Calculated properties

Experimentally, unstrained CuO (C2/c) has a volume of 10.13 Å³/atom (diffraction).
Q: What does r²SCAN give for CuO in R3m (+2.4% biaxial strain in the (0001) plane)?
A: The V/N is 11 Å3/atom.

Q: What does LDA give for ScGaZnO$_{4}$ in #160 (ε$_{biax}$ = +1.5% in the (0001) plane)?
A: The strain energy per atom is 4.746 meV atom⁻¹ and the half-trace of the in-plane stress tensor (compression negative) is 4.462 GPa.

Task: estimate the r2SCAN0 result for Zn8Ti7NbF48 in R-3.
Answer: density 3.66 g/cm³ and decomposition energy (negative if stable) 5 meV atom⁻¹

Task: estimate the r²SCAN result for Zr$_{6}$FeIn$_{2}$ in #189.
Answer: shear modulus 48.1 GPa, Young's modulus of elasticity 124 GPa, negative ratio of transverse to axial strain 0.29, density 7.08 g/cm³, modulus of hydrostatic compression 97.4 GPa and universal anisotropy 0.06

Q: What does r²SCAN give for Nb$_{5}$Al$_{3}$ in #140?
A: The interband contribution to ε$_{2}$ at 3 eV is 17 and the interband contribution to ε$_{2}$ at 5 eV is 7.7.

Task: estimate the HSE06 result for Al on Hf's site next to Si on Hf's site in monoclinic HfO2 in P21/c (remark: some electrons of Al_Hf–Si_Hf(-3) may be the host's own; some electrons of Si_Hf(-2) may be the host's own).
Answer: association energy for $\mathrm{Al_{Hf}}$ (q = -1) + $\mathrm{Si_{Hf}}$ (q = -2) → ($\mathrm{Al_{Hf}}$-$\mathrm{Si_{Hf}}$) (q = -3) (positive means attraction) 0.05 eV

Task: estimate the r²SCAN result for HfNiRhIr in #47.
Answer: ω$_{p}$ 5.03 eV, root-mean-square Fermi velocity 4.30 ×10⁵ m/s, λ × ρ$_{0}$ 9.13 ×10⁻¹⁶ Ω m², plasma frequency along the direction where it is lowest 4.46 eV, Drude plasma energy (maximum over directions) 5.46 eV and resistivity–mean free path product along the best axis 7.26 ×10⁻¹⁶ Ω m²

Task: estimate the PBEsol result for Ca2PdNiZn in Imm2 (remark: without LO-TO splitting).
Answer: ω$_{max}$(Γ) 220 cm⁻¹

Q: What does r²SCAN give for LuAlO$_{2}$F$_{2}$ in #15?
A: The calculated smallest direct gap is 5.85 eV.

Q: What does r2SCAN+rVV10 give for PaHTeBr in #160?
A: The volume magnetization μ$_{0M}$ is 0.12 T and the spin polarization ratio at the Fermi level is 100 %.

Task: estimate the r²SCAN result for hexagonal gallium(III) phosphide (remark: signs depend on the cell's orientation).
Answer: d15 coefficient 0.3 pC/N, d31 coefficient 0.3 pC/N and d33 coefficient -1.1 pC/N

Q: What does r²SCAN give for Cd$_{2}$BeSeTe$_{2}$ in #44?
A: The conduction-band effective mass is 0.14 m_0.

Q: What does r2SCAN+rVV10 give for a neutral Ti vacancy in Ti3Te4 in C2/m (site 2a at 0 0 0, Ti-rich)?
A: The formation energy is 1.1 eV.

Task: estimate the HSE06 result for Zn3S2Te in Imm2.
Answer: calculated bandgap energy 2.2 eV

Task: estimate the r2SCAN+rVV10 with HSE06 band edges result for indium-site magnesium in In$_{2}$AsP in #122.
Answer: (0/-) defect level above the top of the valence band 0.03 eV and (0/-) defect level below the bottom of the conduction band 0.88 eV

Task: estimate the PBEsol result for SnTe in I41md.
Answer: density of states within about 0.2 eV of the Fermi energy 0.601 states/eV per atom and ⟨v$_{F}$⟩ 4.325 10⁵ m/s

Task: estimate the r²SCAN result for an oxygen interstitial in Ga$_{40}$O$_{60}$ glass (averaged over sites, E$_{F}$ = E$_{VBM}$, relative to O$_{2}$ molecules) (remark: the same calculation in HSE06 failed its lab check; a learned potential made the glass).
Answer: E$_{f}$ (q = +1) 0.22 eV, E$_{f}$ (q = 0) 0.88 eV, E$_{f}$ (q = -1) 2.37 eV and E$_{f}$ (q = -2) 3.51 eV

Q: What does HSE06 give for ScZr$_{4}$TiPb$_{4}$ in #83?
A: The calculated bandgap energy is 0.0 eV.

Task: estimate the r²SCAN result for Cs4LiMgFe2(CN)12 in R-3m.
Answer: density 2.86 g/cm³, decomposition energy (negative if stable) 64 meV atom⁻¹, E$_{coh}$ 5.43 eV/atom and N(E$_{F}$) 0.21 per eV per atom

Q: What does r2SCAN+SOC give for Y2ZrCo9 in R-3m?
A: The magnetic anisotropy energy density is 1.67 MJ/m³, the E$_{MAE}$ is 0.20 meV per magnetic atom, the magnetic anisotropy field H$_{K}$ is 5.2 T, the magnetic hardness parameter is 1.80, the theoretical limit of the magnetic energy product (BH)_max is 128 kJ/m³ and the net spin magnetization is 0.80 T.

As measured, AgI (F-43m) has a density of 5.67 g/cm³ (sphalerite). As measured, AgI (phase not stated) has a cohesive energy of 453.23 kJ/mol, or 2.3487 eV per atom (enthalpy of atomisation at 298 K).
Task: estimate the r²SCAN result for AgI in F-43m.
Answer: density 5.48 g/cm³, decomposition energy (negative if stable) -81 meV atom⁻¹ and E$_{coh}$ 2.37 eV/atom

Q: What does HSE06 give for HfW2O2Se4 in P-3m1?
A: The calculated bandgap energy is 1.9 eV.

Task: estimate the PBEsol result for SnGe$_{4}$Te$_{5}$ in #8 (-1% uniaxial strain parallel to [100]).
Answer: lattice constant a 7.369 Å, b lattice parameter 4.215 Å, c lattice constant 17.53 Å, density 6.442 g/cm³, mean nearest-neighbour distance 2.861 Å and minimum first-shell coordination distance d$_{min}$ of Te 2.838 Å

Task: estimate the r²SCAN result for La2(HPO3)3·2H2O in P-1.
Answer: single-axis rms displacement u$_{rms}$ (La, 0 K) 0.036 Å, single-axis rms displacement u$_{rms}$ (H, 0 K) 0.148 Å, single-axis rms displacement u$_{rms}$ (P, 0 K) 0.046 Å and single-axis rms displacement u$_{rms}$ (O, 0 K) 0.069 Å